formula  space group  system  theory  remark  result  experiment
Tb2Al3C3H2  P63/mmc, no. 194  -  DFT (r2SCAN)  -  volume 12 Å³ per atom  -
CuGa2O4  Cmmm  -  DFT (r2SCAN)  the magnetic order is undecided  largest atomic moment 0.67 μB; magnetisation 0.18 T; size of the spin polarisation at Fermi level 86 %; lead of parallel spins over the best other order 4 meV per magnetic atom  -
CrRa4Se5  P4/nmm, no. 129  -  r2SCAN+rVV10  -  density 6.39 g/cm³; cohesive energy 4.34 eV/atom; states at Fermi level 0.028 per eV per atom  -
Rb3MnO4  I-42m  -  DFT-PBE  -  density 3.59 g/cm³; cohesive energy 3.99 eV/atom  -
cubic ReK2Cl6  -  -  r2SCAN+rVV10  -  largest atomic moment 1.81 μB; magnetisation 0.00 T; lead of parallel spins over the best other order -18.4 meV per magnetic atom  ordered moment 2.7 μB (for Re, neutron diffraction)
PtPdI8  I41, no. 80  -  hybrid DFT (HSE06)  -  computed band gap 1.0 eV  -
RhS2  P42/mnm, no. 136  -  DFT-PBEsol  -  volume 17 Å³ per atom  RhS2 (Pa-3): volume 14.40 Å³/atom (diffraction)
InZn4Pt6Na  Cmmm, no. 65  -  DFT (r2SCAN)  -  magnetic moment 0.0 μB per atom  -
LuNiSi3  Cmmm  -  DFT (r2SCAN)  -  Fermi velocity 7.34 10⁵ m/s  -
CuSr2O2Cl2  I4/mmm, no. 139  double counting: fixed, kelvin: 600  PBEsol+DMFT at 600 K with a fixed double counting  -  magnetic ions' share of the states at the poorer edge of the gap by DMFT, taken as 0 if there is no gap or a wide band sets it 0.0 %  -
AgPdRb2F6  I4/mmm, no. 139  under uniaxial strain of -2% in the [001] direction  PET-MAD-S 1.6 (machine-learned potential)  -  volume 16 Å³ per atom  -
Cs2SnI2Br4  I4/mmm  -  r2SCAN+rVV10  -  density 4.67 g/cm³; energy above competing phases 8 meV/atom; cohesive energy 2.86 eV/atom  -
Pb2NH  R-3m, no. 166  -  DFT-PBEsol  -  elastic Debye temperature 211.0 K  -
TiSiC2  R3m  -  SCAN  doubtful: it includes the strain energy of another functional's geometry  formation energy -0.2 eV per atom  -
Fe2O4H  P-1, no. 2  -  r2SCAN+rVV10  -  volume 9 Å³ per atom  -
Sc2Hf5O13  P1  -  DFT-PBE  -  formation energy -3.4 eV per atom  -